formula	symmetry	system	theory	remark	result	experimental value
Ba3Sc2PuO9	P-3m1	-	r2SCAN+U	-	magnetic moment per atom 0.13 μB per atom	-
CaSn2O4	Imma	conduction-band electrons	r2SCAN with spin–orbit coupling	-	Seebeck coefficient at 900 K and a carrier concentration of 1e+18 cm⁻³ -670 uV/K; Seebeck coefficient at 900 K and a carrier concentration of 1e+19 cm⁻³ -473 uV/K; Seebeck coefficient at 900 K and a carrier concentration of 1e+20 cm⁻³ -284 uV/K; Seebeck coefficient at 900 K and a carrier concentration of 1e+21 cm⁻³ -116 uV/K	-
K3Sc2NpS6	C2/m	-	DFT-r2SCAN	-	hole effective mass along a 5.2 m0	-
Ti2AlC MAX phase	P63/mmc	-	DFT-r2SCAN	-	compression modulus 147 GPa	bulk modulus = 144 GPa (polycrystal, ultrasonic speeds of sound)
Fe4N(111) (Pm-3m) grown on Cu3Au(111) (Pm-3m)	-	-	r2SCAN+rVV10	-	separation work 3.89 J/m²; shortest distance across the interface 2.54 Å; contact potential difference -0.153 eV	-
ThCr2Si2-type BaRh2As2	I4/mmm	-	DFT-r2SCAN	-	transition temperature T_c calculated with μ* set to 0.10 1.9 K; transition temperature T_c calculated with μ* set to 0.16 0.60 K	-
AcSBr	P4/nmm	+2.4% axial strain in the [001] direction	vdW-DF2	-	calculated minimum direct band gap 3.305 eV	-
Ti2NiAg	Fm-3m	-	DFT (LDA)	-	average DOS within approximately ±0.2 eV of the Fermi level 1.635 states/eV per atom; mean Fermi velocity ⟨v_F⟩ 2.392 10⁵ m/s	-
Y3Pd4Ga2	C2/m	-	DFT-r2SCAN	metallic, and in good metals electrons carry most of the heat	bulk/shear modulus ratio 5.33; speed of longitudinal sound waves 4.00 km s⁻¹; transverse speed of sound 1.55 km s⁻¹; average sound velocity 1.76 km s⁻¹; Debye temperature 193 K; κ_ph,min 0.54 W/m-K	-
Sc3TiSb4	Cmmm	-	DFT-r2SCAN	-	magnetic moment per atom 0.00 μB per atom	-
RbLi(NO3)2	P-42_1m	-	GW (G0W0@r2SCAN)	-	calculated electronic band gap 8.58 eV	-
Sc8GaC4	I4/m	-	DFT-r2SCAN	-	local magnetic moment on Ga -0.08 Bohr magnetons; local magnetic moment on C -0.03 Bohr magnetons	-
VS2Cl2	C2/m	-	r2SCAN+rVV10	-	ΔE_hull 39 meV atom⁻¹; crystal binding energy relative to isolated atoms 3.83 eV/atom; mass density 3.00 g/cm^3	-
K2NdAcTe4	P2/m	-	DFT-HSE06	4f levels left out	calculated electronic band gap 2.15 eV	-
Ra2FeWO6	I4/mmm	-	DFT-HSE06	-	size of the largest magnetic moment inside any iron atomic sphere 3.47 Bohr magnetons	-
Ca3Sn2Si4O14	C2/c	-	DFT-r2SCAN	-	ΔE_hull 75 meV atom⁻¹; crystal binding energy relative to isolated atoms 5.92 eV/atom; mass density 3.85 g/cm^3; DFT+SOC formation energy -2.821 eV/atom	-